Simulation summary

According to vdW-DF3-opt2, cubic Laves phase LaAl2 (No. 227) has an atomic volume of 22.1 Å^3/atom.
At the PET-MAD-S 1.6 (machine-learned potential) level, MgScPd2 (No. 65) shows an atomic volume of 17.0 Å^3/atom.
According to r2SCAN+U, Ca8Zn3CoSi8O28 (No. 81) has an atomic volume of 12.7 Å^3/atom.
At the PET-OMat-S (machine-learned potential) level, CdIn2GeSbAs3 (No. 8) shows an atomic volume of 29.6 Å^3/atom.
At the optB86b-vdW level, Ti3Nb3W2Al4 (No. 139) shows an atomic volume of 16.3 Å^3/atom.
According to MACE-MPA-0 (machine-learned potential), BaAuAl (No. 62) has an atomic volume of 29.6 Å^3/atom.
According to revPBE+D3, Fe2(SeO3)3 (No. 176) (remark: D3 may have made this false) has an atomic volume of 14.2 Å^3/atom. Experimentally, it has a volume of 14.04 Å³/atom (293 K, diffraction).
According to DFT-r2SCAN, Ca2CuGe2 (No. 12) has an atomic volume of 21.3 Å^3/atom.
According to DFT-r2SCAN, ordered Ba0.375Sr0.625 (No. 65) has an atomic volume of 60.6 Å^3/atom.
According to DFT-r2SCAN, LaYF6 (No. 84) has an atomic volume of 14.6 Å^3/atom.
At the HSE06+D3 level, PtS2 (No. 164) shows an atomic volume of 17.1 Å^3/atom. Measurements on it find a volume of 18.26 Å³/atom (diffraction).
At the DFT-r2SCAN level, La2Tc3Ni (No. 166) shows an atomic volume of 18.9 Å^3/atom.
According to HISS+SOC, Ca2ZnC3N6 (C2/m) (at 16 GPa) has an atomic volume of 11.0 Å^3/atom.
According to PET-OMat-S (machine-learned potential), Pd2CuIn (No. 123) has an atomic volume of 15.7 Å^3/atom.
According to SevenNet-l3i5 (machine-learned potential), SrCdF4 (No. 36) has an atomic volume of 16.8 Å^3/atom.
According to DFT-r2SCAN, BaCu2Sb2 (No. 129) has an atomic volume of 23.6 Å^3/atom.
At the HSE06+D3 level, Be2PoTe (I-42d) shows an atomic volume of 22.4 Å^3/atom.
According to MACE-MPA-0+D3(BJ) (machine-learned potential), SiH3I (No. 36) (at p = 4 GPa) has an atomic volume of 15.4 Å^3/atom. As measured, SiH3I (P21/c) at ambient pressure has a volume of 19.59 Å³/atom (diffraction).
According to rVV10, C8H12N4 (P-1) (+1.2% uniaxial strain along [001]) has an atomic volume of 9.3 Å^3/atom. Experimentally, unstrained C8H12N4 (P-1) has a volume of 9.86 Å³/atom (183 K, diffraction).
At the PET-OMat-S (machine-learned potential) level, Ag4Co (No. 72) (ε_[100] = +1.5%, uniaxial) shows an atomic volume of 17.0 Å^3/atom.
According to DFT-r2SCAN, Zr2Pd9Hg (No. 123) has an atomic volume of 16.1 Å^3/atom.
According to r2SCAN+rVV10, Sr2YBiSe5 (No. 12) has an atomic volume of 30.9 Å^3/atom.
At the r2SCAN+U+rVV10 level, K2VCl6 (No. 58) shows an atomic volume of 24.9 Å^3/atom.
At the DFT-r2SCAN level, Sc4AsSb2Bi (No. 10) (at p = 0.5 GPa) shows an atomic volume of 24.5 Å^3/atom.